DFT results

Ta3Ru2Al in P4/mmm, no. 123 was studied in r2SCAN, where its bulk modulus equals 202 GPa. Within HSE06, rock-salt caesium hydride is found to have a calculated least direct gap of 3.27 eV and a density of 3.41 g/cm³. When it is measured, the band gap is 4.4 eV (at zero pressure) and the density is 3.42 g/cm³ (cubic, 298 K). Within PBE, GaScBN3 in P3m1, no. 156 is found to have a volume of 10.7 Å³ per atom. BaGaH4F in R3, no. 146 was studied in r2SCAN, where its density equals 4.00 g/cm³, its energy above competing phases equals 46 meV/atom and its cohesive energy equals 3.21 eV/atom. Within r2SCAN, CoRhPdZn in F-43m, no. 216 is found to have an energy of formation of -0.22 eV per atom. Within PBE, PrMnSn4 in P2/m, no. 10 is found to have a volume of 25.8 Å³ per atom. Within PBE, La2S in P-3m1, no. 164 is found to have an energy of formation of -1.29 eV per atom. Within the free ion's multiplets, CeIr2B2 in Fddd is found to have a free f ion's effective moment at 300 K of 2.6 μB. A sheet of 2H-NbS2 in P63/mmc (4 layers) was studied in PBE+D3(BJ), where its cleavage energy equals 0.55 J/m². Within r2SCAN, purple plague (gold dialuminide) in Fm-3m, no. 225 is found to have a density of states within about 0.2 eV of the Fermi level of 0.293 states/eV per atom, a mean Fermi velocity of 11.23 10⁵ m/s, a Drude plasma energy (mean over directions) of 7.712 eV and a resistivity times mean free path, ρλ (mean over directions) of 10.22 10⁻¹⁶ Ω m². Within PBEsol, BaB2H2 in P-3m1, no. 164 is found to have a density of 4.904 g/cm³, a mean distance to the nearest neighbour of 1.450 Å, a lattice constant a of 3.690 Å, a lattice constant c of 4.623 Å and a mean distance from the B site to its first shell of neighbours of 1.228 Å. Within PBEsol, GaAl2P3 in I-4m2, no. 119 is found to have a lowest optical phonon at the zone centre (negative if imaginary) of 107.2 cm⁻¹, a mean lattice thermal conductivity at 300 K of 39.40 W/(m K), a lattice thermal conductivity across the c axis at 300 K of 43.94 W/(m K) and a mean lattice thermal conductivity at 300 K with a single isotope of each element of 40.21 W/(m K). Yb3AuIn3Ge2 in P-62m, no. 189 was studied in PBEsol, at 300 K with vibrations, where its volume at 300 K with vibrations by PBEsol equals 22.51 Å³ per atom. In experiments on it, the volume is 22.77 Å³/atom (293 K, diffraction). Zn2GeSe4 in Fd-3m, no. 227 was studied in r2SCAN, where its density equals 5.62 g/cm³, its energy above competing phases equals 230 meV/atom, its cohesive energy equals 2.81 eV/atom and its states at Fermi level equals 0.20 per eV per atom. PbY2I2 in P-3m1, no. 164 was studied in r²SCAN+rVV10, where its hole mass in the heaviest direction equals 8.19 mₑ, its holes' distance to the next band at their edge equals 0.00 eV, its electrons' least distance to the next band, among the states near their edge equals 1.71 eV, its holes' least distance to the next band, among the states near their edge equals 0.00 eV and its limited density-of-states mass of the electrons equals 1.09 mₑ. Within PBEsol, NiCu2Ru in P4/mmm, no. 123 is found to have a density of states within about 0.2 eV of the Fermi level of 1.473 states/eV per atom, a spin polarisation near the Fermi level of -43.08 % and a largest spin moment on one atom of 0.722 μB. L21 ZrNi2Sn was studied in PET-OMAD-S (machine-learned potential), where its volume equals 15.1 Å³ per atom. As measured, it has a volume of 15.45 Å³/atom (diffraction). Within r²SCAN+rVV10, Pt2In3Ga in P4_2/mcm, no. 132 is found to have a density of 10.86 g/cm³, an energy above competing phases of 23 meV/atom, a cohesive energy of 4.44 eV/atom and a states at Fermi level of 0.37 per eV per atom. Zr3Hf in Pm-3m was studied in revPBE, where its volume equals 23.5 Å³ per atom. Within r²SCAN+rVV10, lithium yttrium iodide in R-3, no. 148 is found to have a calculated band gap of 3.45 eV. Within PBE, K4PbO4 in P-1 is found to have a density of 3.61 g/cm³ and a cohesive energy of 3.37 eV/atom. Within MACE-MPA-0 (machine-learned potential), layered α-lithium aluminium oxide is found to have a volume of 8.3 Å³ per atom. As measured, LiAlO2 (P41212) has a volume of 10.52 Å³/atom (diffraction). TiRh3B in Pm-3m, no. 221 was studied in r2SCAN, where its ratio of the density of states at the Fermi level to its mean on the emptier side equals 0.35 and its mean density of states on the emptier side equals 0.46 per eV per atom. Within RPBE, CO2 in I-42d is found to have a volume of 8.0 Å³ per atom. Measurements on CO2 (Pa-3) find a volume of 14.82 Å³/atom (150 K, diffraction).